First-principles data

formula & space group & system & method & remark & result & experiment \\
\hline
Sr3AlAs3 & Cmce & - & r²SCAN+rVV10 & - & energy spacing of the two uppermost valence bands 0.00 eV & - \\
CH3Cl & Cmc21 & - & r²SCAN+rVV10 & - & modulus of rigidity 6.3 GPa; E-modulus 15.6 GPa; ν 0.25; mass per unit volume 1.50 g/cc; hydrostatic bulk modulus 10.3 GPa; universal elastic anisotropy index 0.98 & - \\
Ga5Al3TeSe7 & P3m1 & - & PET-OMat-S+D3(BJ) (machine-learned potential) & - & formation enthalpy -0.55 eV atom⁻¹ & - \\
monoclinic lead(II) telluride & P2_1/m & P = 1.5 GPa & r²SCAN & without LO-TO splitting & maximum zone-center phonon frequency (no LO-TO splitting) 80 1/cm & PbTe (rocksalt, Fm-3m) at ambient pressure: highest zone-centre phonon = 31.46 cm⁻¹ (296 K, inelastic neutron scattering) \\
orthorhombic Zr3NiO & Cmcm & (010) plane strained biaxially by +1.5% & PBEsol & doubtful: the average over energy may be far from the value at the Fermi level itself, and can even change the other way & average DOS within approximately ±0.2 eV of the Fermi level 0.676 states/eV per atom & - \\
orthorhombic Ba2MnS3 & Pnma & at 300 kelvin & r²SCAN+rVV10 & - & heat-carrier mean free path (median) 42 nm; median heat-carrier speed 2.2 km/s; median heat-carrier lifetime 15 ps & - \\
collinsite (Ca2Mg(PO4)2·2H2O) & - & - & r²SCAN & - & K0 88 GPa & - \\
SrGaSn & P63/mmc & (10-14) surface, ending in Ga over Sn & r²SCAN & - & E_surf 0.57 J m⁻² & - \\